Ba<sub>2</sub>Pt<sub>7</sub>Zn<sub>12</sub> (space group P-6) by DFT (r2SCAN) => volume 17.5 Å³/atom
Pt<sub>2</sub>CuGa (space group I4/mmm) by PET-MAD-S 1.6 (machine-learned potential) => volume 13.9 Å³/atom
RbHgFe<sub>2</sub>I<sub>8</sub> (space group P1) by r2SCAN+U+rVV10 => volume 43.1 Å³/atom
ordered CdSe<sub>0.5</sub>Te<sub>0.5</sub> (space group P-4m2), uniaxially strained by -2.25% along [001] by Stillinger-Weber (force field) => volume 30.5 Å³/atom
CaZrN<sub>2</sub> (space group R-3m) by hybrid DFT (HSE06) => volume 13.2 Å³/atom
ZrTeSe<sub>4</sub> (space group C2/m) by r2SCAN+D3(BJ) => volume 26.8 Å³/atom
Pb3HgTe4 (space group C2/c), P1 order with 42% unlike pairs by GFN1-xTB (tight binding) => volume 29.4 Å³/atom
C<sub>12</sub>H<sub>19</sub>Ga (space group P-1) by r2SCAN+rVV10 => volume 8.7 Å³/atom
FeNi<sub>2</sub>PdPt (space group P2<sub>1</sub>/m) by DFT (r2SCAN) => volume 12.9 Å³/atom
MgCuAl (space group Imma), external pressure of 5 GPa by DFT-PBEsol => volume 14.7 Å³/atom
Sn2Sb2Te5 (space group P-3m1) by DFT (r2SCAN) => volume 33.4 Å³/atom
Ba<sub>4</sub>B<sub>11</sub>O<sub>20</sub>F (space group Cmc2<sub>1</sub>) by vdW-DF3-opt2 => volume 12.0 Å³/atom; vs experiment: volume 12.04 Å³/atom (296 K, diffraction)